| Crystal | Space group | Case | Functional | Remark | Result | measured |
|---|---|---|---|---|---|---|
| WRhPt | Imm2 | - | r²SCAN | - | reflectance dip wavelength 670 nm; R at the reflectance dip 59 % | - |
| Ir$_6$WNb | P-6m2, hexagonal | - | GGA-PBEsol | - | bulk modulus B 366 GPa | - |
| Cs2PbTe2 | Ibam | - | GW (G0W0 from r2SCAN) | - | calculated min. direct gap 2.616 eV | - |
| TaLi$_3$O$_4$ | C2/m, monoclinic | (001) plane strained biaxially by -2% | PET-MAD-S 1.6 (machine-learned potential) | - | E$_{strained}$ − E$_{unstrained}$ 5.486 meV per atom; mean in-plane stress σ$_∥$ (positive = tensile) -4.926 GPa | - |
| HfSiO$_4$ | I4$_1$/amd, tetragonal | point defect $\mathrm{V_{Hf}}$ | PBE0 | v_Hf(-4) may not be converged | metastable (3-/4-) defect level above the top of the valence band 2.35 eV | - |
| Ta3Nb3Sn2 | Pmm2 | - | r²SCAN | - | real relative permittivity (n² − k²) at 633 nm 2.4; imaginary part of the relative permittivity at 633 nm 26 | - |
| L12 CrPt3 | Pm-3m | - | vdW-DF-cx | - | mean density of states in a window of roughly ±0.4 eV centred on E$_F$ 1.105 states/eV per atom; spin polarization ratio near the Fermi energy 57.39 %; largest single-site spin moment (m$_{max}$) 2.814 μB | ordered moment = 2.88 μB (for Cr, polarized neutron diffraction) |
| SnLaSr | P6$_3$/mmc, hexagonal | - | r²SCAN | - | volume per atom 33.7 A^3/atom | - |
| SnCN$_2$ | P6$_3$/mmc, hexagonal | - | r²SCAN | - | E$_f$ 0.27 eV per atom | - |
| PbCdO3 | R-3 | - | r²SCAN | - | volume per atom 14.0 A^3/atom | - |
| Ga$_2$Pt$_3$Y | P6$_3$/mmc, hexagonal | - | r²SCAN | - | spectral width of the hyperbolic regime 0.00 eV; interband ε$_2$ averaged over 800–2500 nm 37 | - |
| Al$_{10}$Mn | Fd-3m, cubic | - | r2SCAN with spin–orbit coupling | - | m$_{orb}$(Mn) for M ∥ a 0.007 μB | - |